1. Pd2Ni (I4/mmm), +3% uniaxial strain along [001]: SevenNet-l3i5 (machine-learned potential) (remark: doubtful: it relaxed to a cell whose proportions differ from the given one's by over 8%; without LO-TO splitting) highest-frequency Γ mode without LO–TO splitting 247 1/cm
2. In2S2Se (R-3m): rVV10 (remark: without LO-TO splitting) highest-frequency Γ mode without LO–TO splitting 265 1/cm
3. ordered Ga0.5Al0.5P (R3m): DFT (PBEsol) (remark: without LO-TO splitting) highest-frequency Γ mode without LO–TO splitting 439 1/cm
4. RuPt (P4/mmm): PET-OMat-S (machine-learned potential) (remark: without LO-TO splitting) highest-frequency Γ mode without LO–TO splitting 191 1/cm
5. K2MnV2O7 (P-421m): r2SCAN+U (remark: without LO-TO splitting) highest-frequency Γ mode without LO–TO splitting 928 1/cm
6. rock-salt InN (Fm-3m), +6.75% shear strain between [110] and [001]: r2SCAN meta-GGA (remark: without LO-TO splitting) highest-frequency Γ mode without LO–TO splitting 282 1/cm [lab value: InN (F-43m): highest zone-centre phonon = 457 cm⁻¹ (film, Raman scattering)]
7. SrSbAsO6 (P312): DFT (PBEsol) (remark: without LO-TO splitting) highest-frequency Γ mode without LO–TO splitting 680 1/cm
8. MgBi2Te4 (R-3m), strained +1.2% in shear between [0001] and [1-100]: HSE06+D3(BJ) (remark: without LO-TO splitting) highest-frequency Γ mode without LO–TO splitting 228 1/cm